| Compound | Symmetry | Case | Theory | Remark | Result | measured |
|---|---|---|---|---|---|---|
| Ca on top of InAs(110) | - | - | DFT (r2SCAN) | - | interface energy -3.35 J/m² | - |
| SrCu6As4 | P-6m2, #187 | - | optB86b-vdW | - | net moment 0.0 μB/atom | - |
| MgCo2Ga | P4/mmm | - | DFT (r2SCAN) | - | volume 13 Å³/atom | - |
| Ti2Rh3 | - | (001) film, about 8 Å thick | HISS | - | calculated band gap 0.0 eV | - |
| CaLaY2 | R-3m | - | DFT (r2SCAN) | - | field gradient's asymmetry (Y) 0.00 | - |
| CaIrSn2 | Cmcm, #63 | (100) facet, outermost layer CaIrSn2, subsurface CaIrSn2 | DFT (r2SCAN) | - | outer atoms move out from slab middle (Ca) 0.04 Å; outer atoms move out from slab middle (Ir) -0.19 Å; outer atoms move out from slab middle (Sn) 0.14 Å | - |
| La2Pt4BiSb3 | P-4m2 | - | DFT (r2SCAN) | - | unscreened plasma energy of free electrons 3.78 eV; least unscreened plasma energy over polarisations 2.82 eV; lowest plasmon 13.03 eV; sunlight absorbed by an opaque piece 44 %; daylight through a 10 nm film 27 %; width of hyperbolic range 0.00 eV | - |
| octafluoronaphthalene (C10F8) | - | - | rVV10 | - | volume 12 Å³/atom | volume = 11.76 Å³/atom (100 K, diffraction) |
| Pd8Al2B | C2/m | - | DFT (r2SCAN) | - | plasma frequency 4.55 eV; rms Fermi velocity 5.64 ×10⁵ m/s; resistivity times mean free path 14.1 ×10⁻¹⁶ Ω m²; lowest plasma frequency 4.33 eV; highest plasma frequency 4.73 eV; resistivity times mean free path along best axis 12.9 ×10⁻¹⁶ Ω m² | - |
| ZnAl2(SeO3)4 | Pc, #7 | - | DFT (r2SCAN) | - | electron density of states mass 4.3 m_e; effective density of conduction states at 300 K 2.2e+20 per cm³; distance to the next conduction band 0.03 eV; hole mass 11 m_e; hole density of states mass 12 m_e; effective density of valence states at 300 K 1.1e+21 per cm³ | - |
| Rh3CoAl4 | P4/mmm, #123 | - | hybrid DFT (HSE06) | - | density of states within about 0.4 eV of the Fermi level 0.184 states/eV per atom; spin polarisation near the Fermi level 38.64 %; largest spin moment on one atom 1.324 μB | - |
| SnNb3S6 | P6_3/mcm, #193 | - | r²SCAN with spin–orbit coupling | The undoped crystal's own electrons and holes change the coefficient by 10 μV/K or more up to 10²¹ per cm³ at 300 K, up to 10²¹ at 600 K and up to 10²¹ at 900 K, and the second set's often at heavier doping and lower temperature too. Those values hang on the overlap, and on giving electrons and holes the same relaxation time. r2SCAN can close a real gap. HSE06 gives these bands no gap | undoped conductivity over relaxation time (a, 300 K) 150 ×10¹⁸ per Ω m s; undoped conductivity over relaxation time (a, 600 K) 150 ×10¹⁸ per Ω m s; undoped conductivity over relaxation time (a, 900 K) 140 ×10¹⁸ per Ω m s; undoped conductivity over relaxation time (c, 300 K) 4.8 ×10¹⁸ per Ω m s; undoped conductivity over relaxation time (c, 600 K) 6.1 ×10¹⁸ per Ω m s; undoped conductivity over relaxation time (c, 900 K) 7.5 ×10¹⁸ per Ω m s | - |
| Bi2Te3 | P-3m1 | at 300 K | r²SCAN+rVV10 | - | median free path (heat carriers) 34 nm; median speed (heat carriers) 1.3 km/s; median lifetime (heat carriers) 28 ps | - |
| Cu2AlSi2 | P4/nmm, #129 | (210) facet | DFT (r2SCAN) | - | work function 4.6 eV | - |
| chalcopyrite AgGaS2 | I-42d | - | DFT (LDA) | - | volume 20 Å³/atom | volume = 21.15 Å³/atom (diffraction) |
| MnV5I12 | C2/m | - | r²SCAN+U+rVV10 | - | volume 33 Å³/atom | - |
| non-crystalline In0.73Al0.13Sn0.08Ga0.06O1.54 | - | - | r²SCAN+rVV10 | a learned potential made the glass | harmonic heat capacity (500 K) 0.453 J/(g K); harmonic heat capacity (600 K) 0.467 J/(g K) | - |
| film of Im-3m Mo(110) on Fm-3m BaO(100) | - | - | r²SCAN+rVV10 | this method failed a lab check: work of separation | work of separation 1.17 J/m² | - |
| La4NiTe3 | Cmmm, #65 | - | r²SCAN+rVV10 | - | field gradient Vzz (Ni) -8.59 ×10²¹ V/m²; field gradient's asymmetry (Ni) 0.39; quadrupole coupling size (Ni) 33.6 MHz; highest NQR line (Ni) 17.2 MHz | - |
| C16H12N2O8 | P-1, #2 | missing O atom, site 2i at 0.31 0.17 0.72 | r²SCAN+rVV10 with HSE06 band edges | Its formation energy is below zero at every Fermi level, so either the crystal takes up this defect in bulk, or a competing phase that would limit it isn't listed | zero phonon line (electron capture at charge +1) 2.56 eV; relaxation energy (electron capture at charge +1) 0.60 eV; mean phonon energy (electron capture at charge +1) 122 meV; classical barrier to nonradiative capture (electron capture at charge +1) 1.59 eV; emission peak if radiative (electron capture at charge +1) 1.96 eV; emission width at 300 K (electron capture at charge +1) 0.65 eV | - |
| Li8Sb2Po | Immm | - | DFT (r2SCAN) | - | nearest neighbours (Li–Li) 2.72 Å; nearest neighbours (Li–Sb) 2.80 Å; nearest neighbours (Li–Po) 2.88 Å | - |
| NaYOs3Si3 | P4/nmm, #129 | - | DFT (r2SCAN) | the magnetic order is undecided | largest atomic moment 0.06 μB; magnetisation 0.02 T; size of the spin polarisation at Fermi level 15 %; lead of parallel spins over the best other order 3 meV per magnetic atom | - |
| LiGaNbN3 | P2_1, #4 | - | TASK | - | calculated excess of the least direct gap over the band gap in TASK 0.11 eV | - |
| ScTaRu2 | Fm-3m, #225 | - | DFT (r2SCAN) | - | colour CIELAB (L*) 76; colour CIELAB (a*) 1; colour CIELAB (b*) -2; colour CIELAB (C*) 2 | - |